Q: What does HSE06 give for hexagonal tungsten carbide?
A: The cell volume per atom is 10.3 A^3/atom.
As measured, it has a volume of 10.38 Å³/atom (diffraction).

Q: What does r2SCAN give for Nb2 O6 Ta1 in #136?
A: The bulk modulus is 243 GPa.

Task: estimate the r2SCAN result for Co0.65Ta0.1B0.25 glass (remark: a learned potential made the glass).
Answer: constant-volume specific heat (harmonic approximation, 100 K) 0.185 J/g·K, constant-volume specific heat (harmonic approximation, 150 K) 0.259 J/g·K, constant-volume specific heat (harmonic approximation, 200 K) 0.306 J/g·K, constant-volume specific heat (harmonic approximation, 250 K) 0.336 J/g·K, constant-volume specific heat (harmonic approximation, 300 K) 0.357 J/g·K and constant-volume specific heat (harmonic approximation, 400 K) 0.381 J/g·K

Q: What does PBEsol give for the (11-20) surface of Ni7Cu2 in P-31m (6.4 Å film)?
A: The net spin moment is 0.47 μB/atom.